Calculated properties

formula, symmetry, case, expt., functional, remark, result
Cs3Ga8Sn, I-4m2, -, -, PBEsol with the coupling to phonons, -, Sommerfeld coefficient 21.30 mJ/(mol K²)
WMoN2, P3m1, -, -, PET-OMat-S (machine-learned potential), -, Hill shear modulus 65.83 GPa; Young's modulus (Voigt–Reuss–Hill average) 183.0 GPa; stiffness matrix element C11 337.7 GPa; stiffness matrix element C12 222.0 GPa; stiffness matrix element C13 205.2 GPa; stiffness matrix element C33 631.5 GPa
KCrCl3, C2/c, -, -, r²SCAN+U+rVV10, -, highest magnetic moment on any atom 3.41 μ_B; Js 0.00 T; energy of the lowest non-ferromagnetic order relative to the ferromagnetic state -32 meV per magnetic atom
Na2H2OS, Pm, uniaxially strained by +1.6% along [001], -, r2SCAN, -, calculated band-gap energy 3.66 eV
Ag2CuAl, I-4m2, -, -, r2SCAN, -, enthalpy of formation -0.02 eV per atom
Ba3Fe2O7, Pm, -, -, r²SCAN+U, -, highest magnetic moment on any atom 3.66 μ_B; Js 0.00 T; energy of the lowest non-ferromagnetic order relative to the ferromagnetic state -11 meV per magnetic atom
SnSi7, R3, -, -, GFN1-xTB (tight binding), -, lowest optical phonon frequency at Γ (imaginary shown as negative) 66.69 1/cm
AlAs (aluminum arsenide), -, "biaxial ε∥ = -1.6%, (110) plane", "unstrained AlAs (F-43m): electron mass = 0.71 m_e (density-of-states, X minimum)", WC, doubtful: the result may have an error that comes from the set-up or the analysis, conduction-band effective mass 0.31 m_e
CuBeAs, F-43m, -, -, AFQMC on cohesion (against r²SCAN), -, AFQMC correction to E_coh -0.14 eV per atom
ErMoC2, Pnma, -, -, r²SCAN with the coupling to phonons, -, γ (r2SCAN) 4.57 mJ/(mol K²)
wurtzite manganese selenide, -, -, "MnSe (Fm-3m): cohesive energy = 680 kJ/mol (heats of formation); MnSe (α, NaCl type, Fm-3m): density = 5.47 g/cm³ (X-ray lattice constant)", r²SCAN+rVV10, -, density 4.51 g/cc; energy above the convex hull of competing phases 28 meV per atom; cohesive energy per atom 3.98 eV per atom
CaNi3Zn2, P6/mmm, -, -, r2SCAN, -, bulk resistivity at room temperature 11.0 micro-ohm cm
NbMoSi4, Cmmm, -, -, PBEsol, without LO-TO splitting, highest Γ-point phonon frequency 392 1/cm
InSe (indium monoselenide), Pnnm, -, -, r²SCAN+rVV10, -, average volume per atom 26.3 Å³/atom
BaCaSi2O6, C2/c, -, -, r2SCAN, -, calculated band-gap energy 5.65 eV
SrNi, P6_3/mmc, -, -, r2SCAN, -, density 4.08 g/cc; cohesive energy per atom 3.26 eV per atom; total DOS at the Fermi energy 0.55 per eV per atom
cubic double perovskite cesium silver indium bromide, -, -, -, WC, -, Hill shear modulus 11.56 GPa; Young's modulus (Voigt–Reuss–Hill average) 30.61 GPa; stiffness matrix element C11 51.06 GPa; stiffness matrix element C12 18.03 GPa; stiffness matrix element C44 9.07 GPa; Poisson's ratio (Voigt–Reuss–Hill average) 0.324
Al4P2S3, Cmc2_1, -, -, "a calculation of effective masses (r²SCAN on HSE06's structure, without spin-orbit coupling)", -, effective hole mass mh* along the direction of smallest mass 0.45 m_e; energy separation to the next band at the valence band maximum 0.03 eV; minimum energy separation to the next conduction band for states near the CBM 0.00 eV; minimum splitting between the top two valence bands near the VBM 0.00 eV; splitting between the spin-up and spin-down conduction band minima 0.00 eV; splitting between the spin-up and spin-down valence band maxima 0.00 eV
SbOCl (antimonyl chloride), P2_1/c, -, -, r²SCAN+rVV10, -, average volume per atom 22.4 Å³/atom
CsCu2Cl3, Cmcm, -, "CsCu2Cl3 (Cmcm): optical gap = 4.33 eV (film, 90 K, optical absorption)", HSEsol, -, calculated minimum direct energy gap 3.57 eV; density 3.91 g/cc; energy above the convex hull of competing phases -24 meV per atom
Pt7Li, Fm-3m, -, -, LDA, -, electronic density of states near the Fermi level (within about 0.2 eV) 1.061 states/eV per atom
AcRuSn2, Cmcm, -, -, r2SCAN, -, calculated band-gap energy 0.00 eV
NiPdH2, R-3m, -, -, r2SCAN, -, density 9.27 g/cc; energy above the convex hull of competing phases 67 meV per atom; cohesive energy per atom 3.35 eV per atom; total DOS at the Fermi energy 0.33 per eV per atom
VOF2 (vanadium oxydifluoride), Cc, -, "VOF2 (phase not stated): density = 3.396 g/cm³ (293 K, pycnometry)", r²SCAN+U, -, density 3.55 g/cc; energy above the convex hull of competing phases -14 meV per atom
Cs2BeTi3O8, P-4m2, -, -, r2SCAN, -, average volume per atom 19.5 Å³/atom
Ba3Nb2Tc2O12, P4/mmm, -, -, r2SCAN, -, highest magnetic moment on any atom 1.46 μ_B; Js 0.00 T; energy of the lowest non-ferromagnetic order relative to the ferromagnetic state -417 meV per magnetic atom
TiWGe, R3m, -, -, PBE, -, average volume per atom 16.4 Å³/atom
CsCuO, Cmcm, -, -, rev-vdW-DF2, -, magnetization M 0.00 μB per atom
AgBr (silver bromide), P4/nmm, -, AgBr (Fm-3m): hole mass = 1.11 m_e (weighted average), "r²SCAN, averaged at 300 K", -, ⟨mh*⟩ 1.24 m_e
Zn-doped Si (10^16.95 cm⁻³) grown at 900 °C, -, -, -, r²SCAN, "in holes, at the solubility limit", doping limit in cm⁻³ (log10) 15.68
MnNb3S6, P6322, -, -, r²SCAN+rVV10, -, magnetization M 0.43 μB per atom
TiAgAl2, I-4m2, -, -, PBEsol, -, lowest optical phonon frequency at Γ (imaginary shown as negative) 156.4 1/cm; phonon-limited basal-plane resistivity at 300 K 33.68 micro-ohm cm; c-axis electron-phonon resistivity at 300 K 22.75 micro-ohm cm; total EPC strength λ 0.504; electronic mean free path at T = 300 K 3.927 nm